hcp Tc (P63/mmc): calculated and measured properties

Melting point: calculated: DFT (PBEsol) 2488 K | lab: 2200 °C, or 2473 K; 2430 K (hcp)
Poisson's ratio: calculated: PBE0 0.323; DFT-LDA 0.302; DFT (r2SCAN) 0.319; revPBE+D3 0.293; DFT (PBEsol) 0.298; B3LYP 0.327; OFR2 0.31; DFT (PBE) 0.298; optB88-vdW 0.303; HSE06+D3 0.327; r²SCAN0 0.332; hybrid DFT (HSE06) 0.33; HSEsol 0.331; r²SCANh 0.326 | lab: 0.316 (hcp, polycrystal, 78 K); 0.31 (hcp)
Shear modulus: calculated: PET-OMAD-S (machine-learned potential) 103.5 GPa; r²SCAN+rVV10 136 GPa; DFT (r2SCAN) 131 GPa; revPBE 130 GPa; PBE+D3 149 GPa; HSE06+D3 144 GPa; PBE0 139 GPa; r²SCANh 132 GPa; vdW-DF3-opt2 144 GPa; r²SCAN0 135 GPa; DFT-LDA 157 GPa; DFT (PBE) 141.4 GPa; OFR2 140 GPa; hybrid DFT (HSE06) 132 GPa | lab: 123 GPa (hcp, polycrystal, 298 K)
Band gap: calculated: DFT (PBE) 0.00 eV; LAK 0.00 eV; rSCAN 0.00 eV; AM05 0.00 eV; WC+SOC 0.00 eV; vdW-DF-cx 0.00 eV; rev-vdW-DF2 0.00 eV; r²SCAN+rVV10 0.00 eV; DFT-LDA 0.00 eV; SCAN 0.00 eV; vdW-DF-C09 0.00 eV; PW91 0.00 eV; DFT (r2SCAN) 0.00 eV; DFT (PBEsol) 0.00 eV | lab: 0 eV (hcp, a metal, no gap)
Debye temperature: calculated: HSEsol 475 K; DFT (r2SCAN) 465 K; DFT-LDA 505 K; optB86b-vdW 486 K; vdW-DF3-opt2 487 K; SevenNet-l3i5 (machine-learned potential) 304.3 K; DFT (PBE) 483.6 K; BEEF-vdW 466 K; revPBE 464 K; r²SCAN+D4 470 K; DFT (PBEsol) 502 K; hybrid DFT (HSE06) 466 K; OFR2 479 K; PBE0 478 K | lab: 411 K (A3); 454 K (compiled low-temperature limit)
Young's modulus: calculated: revTPSS 389 GPa; DFT (PBEsol) 399.5 GPa; optB86b-vdW 374 GPa; PBE0 367 GPa; r²SCAN+rVV10 358 GPa; HSE06+D3 383 GPa; revPBE+D3 405 GPa; DFT-LDA 408 GPa; PBE+D3 387 GPa; hybrid DFT (HSE06) 350 GPa; DFT (r2SCAN) 346 GPa; AM05 394 GPa; DFT (PBE) 366.9 GPa; MS2 359 GPa | lab: 322 GPa (hcp); 328 GPa (hcp, polycrystal, 78 K); 318 GPa (hcp, polycrystal, 298 K)
Lattice constant c: calculated: revPBE+D3 4.35 Å; revTPSS 4.373 Å; DFT (PBEsol) 4.355 Å; RPBE 4.422 Å; OFR2 4.368 Å; PBE0 4.342 Å; DFT (PBE) 4.4 Å; DFT-LDA 4.331 Å; DFT (r2SCAN) 4.38 Å; B3LYP 4.384 Å; BLYP 4.454 Å; hybrid DFT (HSE06) 4.347 Å; AM05 4.354 Å; optB88-vdW 4.401 Å | lab: 4.4 Å (cph)
Heat capacity at 300 K: calculated: DFT (PBEsol) 24.65 J/(K mol Tc); PET-OMAD-S (machine-learned potential) 24.07 J/(K mol Tc) | lab: 24.5 J/(mol K) (heat capacity, hcp, 298 K); 23.8 J/(mol K) (heat capacity, hcp)
Density: calculated: DFT (r2SCAN) 11.45 g/cm³; r²SCAN+rVV10 11.51 g/cm³; DFT (PBEsol) 11.63 g/cm³; DFT (PBE) 11.29 g/cm³ | lab: 11.5 g/cm³ (hex)
Lattice constant a: calculated: RPBE 2.764 Å; hybrid DFT (HSE06) 2.719 Å; DFT (PBE) 2.75 Å; SCAN 2.727 Å; vdW-DF3-opt2 2.739 Å; DFT (r2SCAN) 2.736 Å; MS2 2.726 Å; DFT-LDA 2.71 Å; OFR2 2.728 Å; DFT (PBEsol) 2.722 Å; vdW-DF2 2.817 Å; PBE0 2.722 Å; r²SCANh 2.726 Å; AM05 2.718 Å | lab: 2.738 Å (hcp, A3, 293 K); 2.74 Å (cph); 2.735 Å (hcp, 298 K); 2.741 Å (hcp)